Simulation summary

r²SCAN run on orthorhombic thulium copper silicide (Tm5CuSi2) (Cmcm) finished: volume = 23.2 Å³ per atom
r²SCAN run on tetragonal Pd5SiBi (P4/mmm) finished: volume = 16.4 Å³ per atom
r²SCAN run on PdAg5CdIn (P4/mmm) finished: volume = 17.7 Å³ per atom
HSE run on CsLi2YF6 (Fm-3m) finished: volume = 11.9 Å³ per atom
r²SCAN run on monoclinic ordered Cs0.5Rb0.5S4 (C2) finished: volume = 37.0 Å³ per atom
PET-OMAD-S (machine-learned potential) run on CuAuSn (I4/mmm) finished: volume = 17.7 Å³ per atom
r²SCAN+rVV10 run on rhombohedral palladium gallium oxide (PdGaO2) (R-3m) finished: volume = 11.2 Å³ per atom
WC run on rock-salt ZrN (Fm-3m), -2.25% biaxial strain in the (001) plane finished: volume = 11.5 Å³ per atom [experiment: unstrained ZrN (Fm-3m): volume 11.99 Å³/atom (diffraction)]
r²SCAN run on orthorhombic terbium palladium copper phosphide (Tb2Pd3CuP4) (C222) finished: volume = 16.1 Å³ per atom
GGA-PBEsol run on trigonal AgPt intermetallic (P-3m1) finished: volume = 15.6 Å³ per atom
GGA-PBEsol run on rhombohedral NaNCO (R3m) finished: volume = 14.3 Å³ per atom [experiment: volume 13.93 Å³/atom (diffraction)]
r²SCAN+D3(BJ) run on rhombohedral hafnium titanium germanide (HfTiGe) (R3m) finished: volume = 19.5 Å³ per atom
r²SCAN run on HfW4Re3Os2 (P4/mmm) finished: volume = 15.6 Å³ per atom
r²SCAN run on CrB-type LaGa (Cmcm) finished: volume = 28.1 Å³ per atom
r²SCAN run on orthorhombic barium copper oxide (BaCu2O4) (Fmmm) finished: volume = 15.7 Å³ per atom
r²SCAN run on rhombohedral NaAu intermetallic (R-3m) finished: volume = 21.3 Å³ per atom